Computed values

Measurements on Ag2Se (P212121) find a linear thermal expansion coefficient of 35.4 10⁻⁶/K (α, orthorhombic, 298 K), a heat capacity of 81.76 J/(mol K) (298 K) and a standard entropy of 150.78 J/(mol K). At the PET-OMAD-S (machine-learned potential) level, Ag2Se (No. 19) shows a lowest optical phonon at the zone centre (negative if imaginary) of 30.39 cm⁻¹, a mean linear thermal expansion coefficient at 300 K of 23.59 10⁻⁶/K, a mean Grüneisen parameter at 300 K of 2.405, a heat capacity at constant pressure at 300 K of 76.86 J/(mol K) and an entropy at 298.15 K of 142.65 J/(mol K).

At the DFT (PBEsol) level, chalcopyrite BeSnP2 shows a lowest optical phonon at the zone centre (negative if imaginary) of 98.15 cm⁻¹, a mean linear thermal expansion coefficient at 300 K of 4.452 10⁻⁶/K, a mean Grüneisen parameter at 300 K of 0.602, a heat capacity at constant pressure at 300 K of 81.68 J/(mol K) and an entropy at 298.15 K of 92.40 J/(mol K).

Experiment gives Be2PN3 (Cmc21) a linear thermal expansion coefficient of 6.57 10⁻⁶/K (323 to 1173 K, high-temperature powder X-ray diffraction). According to r2SCAN meta-GGA, Be2PN3 (No. 36) has a lowest optical phonon at the zone centre (negative if imaginary) of 333.1 cm⁻¹, a mean linear thermal expansion coefficient at 300 K of 3.755 10⁻⁶/K, a mean Grüneisen parameter at 300 K of 0.997, a heat capacity at constant pressure at 300 K of 73.68 J/(mol K) and an entropy at 298.15 K of 38.712 J/(mol K).

According to DFT (PBEsol), Cu2InGaO4 (C2/m) has a lowest optical phonon at the zone centre (negative if imaginary) of 94.21 cm⁻¹, a mean linear thermal expansion coefficient at 300 K of 5.437 10⁻⁶/K, a mean Grüneisen parameter at 300 K of 0.848, a heat capacity at constant pressure at 300 K of 159.92 J/(mol K) and an entropy at 298.15 K of 184.24 J/(mol K).

According to PET-OMAD-S (machine-learned potential), InAl5As6 (No. 21) has a lowest optical phonon at the zone centre (negative if imaginary) of 58.86 cm⁻¹, a mean linear thermal expansion coefficient at 300 K of 4.206 10⁻⁶/K, a mean Grüneisen parameter at 300 K of 0.521, a heat capacity at constant pressure at 300 K of 270.0 J/(mol K) and an entropy at 298.15 K of 360.6 J/(mol K).

According to PET-OMAD-S (machine-learned potential), Nowotny–Juza LiCdP has a lowest optical phonon at the zone centre (negative if imaginary) of 210.7 cm⁻¹, a mean linear thermal expansion coefficient at 300 K of 18.74 10⁻⁶/K, a mean Grüneisen parameter at 300 K of 1.634, a heat capacity at constant pressure at 300 K of 69.69 J/(mol K) and an entropy at 298.15 K of 89.25 J/(mol K).

According to PET-OMAD-S (machine-learned potential), Ga4PAs2Sb (R3m) has a lowest optical phonon at the zone centre (negative if imaginary) of 41.71 cm⁻¹, a mean linear thermal expansion coefficient at 300 K of 6.313 10⁻⁶/K, a thermal expansion coefficient across the c axis at 300 K of 7.039 10⁻⁶/K, a thermal expansion coefficient along the c axis at 300 K of 4.861 10⁻⁶/K, a mean Grüneisen parameter at 300 K of 0.715 and a heat capacity at constant pressure at 300 K of 186.32 J/(mol K).

At the r2SCAN meta-GGA level, SnSi4C5 (No. 82) shows a lowest optical phonon at the zone centre (negative if imaginary) of 233.1 cm⁻¹, a mean linear thermal expansion coefficient at 300 K of 2.689 10⁻⁶/K, a mean Grüneisen parameter at 300 K of 0.786, a heat capacity at constant pressure at 300 K of 144.3 J/(mol K) and an entropy at 298.15 K of 101.9 J/(mol K).

According to PET-OMAD-S (machine-learned potential), Sc2RuCo (No. 225) has a lowest optical phonon at the zone centre (negative if imaginary) of 181.5 cm⁻¹, a mean linear thermal expansion coefficient at 300 K of 9.552 10⁻⁶/K, a mean Grüneisen parameter at 300 K of 1.506, a heat capacity at constant pressure at 300 K of 93.88 J/(mol K) and an entropy at 298.15 K of 117.52 J/(mol K).

At the DFT (PBEsol) level, Mg2ZrO4 (C2/m) shows a lowest optical phonon at the zone centre (negative if imaginary) of 153.2 cm⁻¹, a mean electronic relative permittivity of 3.514, a mean linear thermal expansion coefficient at 300 K of 7.560 10⁻⁶/K, a mean Grüneisen parameter at 300 K of 1.259, a heat capacity at constant pressure at 300 K of 132.30 J/(mol K) and an entropy at 298.15 K of 119.49 J/(mol K).

Measurements on ScSi (Cmcm) find a linear thermal expansion coefficient of 9.4 10⁻⁶/K (293 to 853 K). According to PET-OMAD-S (machine-learned potential), ScSi (No. 62) has a lowest optical phonon at the zone centre (negative if imaginary) of 152.0 cm⁻¹, a mean linear thermal expansion coefficient at 300 K of 11.65 10⁻⁶/K, a mean Grüneisen parameter at 300 K of 1.735, a heat capacity at constant pressure at 300 K of 44.30 J/(mol K) and an entropy at 298.15 K of 44.78 J/(mol K).

According to DFT (PBEsol), Mg2Sc6C (No. 225) has a lowest optical phonon at the zone centre (negative if imaginary) of 57.70 cm⁻¹, a mean linear thermal expansion coefficient at 300 K of 9.263 10⁻⁶/K, a mean Grüneisen parameter at 300 K of 0.960, a heat capacity at constant pressure at 300 K of 212.22 J/(mol K) and an entropy at 298.15 K of 257.22 J/(mol K).

At the PET-OMAD-S (machine-learned potential) level, L12 YAl3 shows a lowest optical phonon at the zone centre (negative if imaginary) of 157.9 cm⁻¹, a mean linear thermal expansion coefficient at 300 K of 11.28 10⁻⁶/K, a mean Grüneisen parameter at 300 K of 1.338, a heat capacity at constant pressure at 300 K of 92.64 J/(mol K) and an entropy at 298.15 K of 109.64 J/(mol K).

At the DFT (PBEsol) level, SrTl2P2 (No. 194) shows a lowest optical phonon at the zone centre (negative if imaginary) of 24.32 cm⁻¹, a mean linear thermal expansion coefficient at 300 K of 12.94 10⁻⁶/K, a thermal expansion coefficient across the c axis at 300 K of 12.17 10⁻⁶/K, a thermal expansion coefficient along the c axis at 300 K of 14.48 10⁻⁶/K, a mean Grüneisen parameter at 300 K of 1.265 and a heat capacity at constant pressure at 300 K of 120.20 J/(mol K).

At the DFT (PBEsol) level, PtRh (Pmmn) shows a lowest optical phonon at the zone centre (negative if imaginary) of 99.08 cm⁻¹, a mean linear thermal expansion coefficient at 300 K of 7.879 10⁻⁶/K, a mean Grüneisen parameter at 300 K of 2.390, a heat capacity at constant pressure at 300 K of 50.62 J/(mol K) and an entropy at 298.15 K of 71.16 J/(mol K).

At the DFT (PBEsol) level, WC-type MoN (P-6m2) shows a lowest optical phonon at the zone centre (negative if imaginary) of 506.5 cm⁻¹, a mean linear thermal expansion coefficient at 300 K of 6.741 10⁻⁶/K, a thermal expansion coefficient across the c axis at 300 K of 5.721 10⁻⁶/K, a thermal expansion coefficient along the c axis at 300 K of 8.780 10⁻⁶/K, a mean Grüneisen parameter at 300 K of 2.244 and a heat capacity at constant pressure at 300 K of 41.06 J/(mol K).

According to PET-OMAD-S (machine-learned potential), Ir3Ge (No. 140) has a lowest optical phonon at the zone centre (negative if imaginary) of 75.14 cm⁻¹, a mean linear thermal expansion coefficient at 300 K of 7.463 10⁻⁶/K, a mean Grüneisen parameter at 300 K of 2.331, a heat capacity at constant pressure at 300 K of 96.36 J/(mol K) and an entropy at 298.15 K of 139.64 J/(mol K).

At the PET-OMAD-S (machine-learned potential) level, SnGe2SiO8 (No. 12) shows a lowest optical phonon at the zone centre (negative if imaginary) of 153.2 cm⁻¹, a mean linear thermal expansion coefficient at 300 K of 5.480 10⁻⁶/K, a mean Grüneisen parameter at 300 K of 1.207, a heat capacity at constant pressure at 300 K of 206.6 J/(mol K) and an entropy at 298.15 K of 167.2 J/(mol K).

According to DFT (PBEsol), LuSi2NbO8 (No. 119) has a lowest optical phonon at the zone centre (negative if imaginary) of 117.0 cm⁻¹, a mean electronic relative permittivity of 4.543, a mean linear thermal expansion coefficient at 300 K of 2.850 10⁻⁶/K, a mean Grüneisen parameter at 300 K of 0.698, a heat capacity at constant pressure at 300 K of 203.5 J/(mol K) and an entropy at 298.15 K of 181.9 J/(mol K).

According to DFT (PBEsol), MgY2In (Fm-3m) has a lowest optical phonon at the zone centre (negative if imaginary) of 128.2 cm⁻¹, a mean linear thermal expansion coefficient at 300 K of 12.81 10⁻⁶/K, a mean Grüneisen parameter at 300 K of 1.378, a heat capacity at constant pressure at 300 K of 99.32 J/(mol K) and an entropy at 298.15 K of 157.36 J/(mol K).

According to r2SCAN meta-GGA, Ga3AlP2N2 (No. 35) has a lowest optical phonon at the zone centre (negative if imaginary) of 128.1 cm⁻¹, a mean linear thermal expansion coefficient at 300 K of 4.923 10⁻⁶/K, a mean Grüneisen parameter at 300 K of 0.857, a heat capacity at constant pressure at 300 K of 159.44 J/(mol K) and an entropy at 298.15 K of 162.72 J/(mol K).

According to DFT (PBEsol), Zr3NbN4 (No. 221) has a lowest optical phonon at the zone centre (negative if imaginary) of 161.8 cm⁻¹, a mean linear thermal expansion coefficient at 300 K of 7.050 10⁻⁶/K, a mean Grüneisen parameter at 300 K of 2.081, a heat capacity at constant pressure at 300 K of 161.28 J/(mol K) and an entropy at 298.15 K of 163.52 J/(mol K).

At the DFT (PBEsol) level, V3Cr (No. 225) shows a lowest optical phonon at the zone centre (negative if imaginary) of 250.4 cm⁻¹, a mean linear thermal expansion coefficient at 300 K of 7.572 10⁻⁶/K, a mean Grüneisen parameter at 300 K of 1.565, a heat capacity at constant pressure at 300 K of 95.36 J/(mol K) and an entropy at 298.15 K of 106.48 J/(mol K).

When InP (F-43m) is measured, the linear thermal expansion coefficient is 4.6 10⁻⁶/K (300 K), the Grüneisen parameter is 0.6 (high-temperature value, thermal expansion) and the standard entropy is 59.8 J/(mol K) (298.15 K, evaluated compilation). When InP (zincblende, F-43m) is measured, the heat capacity is 45.2 J/(mol K) (300 K, labelled c_v). At the r2SCAN meta-GGA level, InP (No. 136) shows a lowest optical phonon at the zone centre (negative if imaginary) of 18.00 cm⁻¹, a mean linear thermal expansion coefficient at 300 K of 4.344 10⁻⁶/K, a mean Grüneisen parameter at 300 K of 0.585, a heat capacity at constant pressure at 300 K of 45.38 J/(mol K) and an entropy at 298.15 K of 64.58 J/(mol K).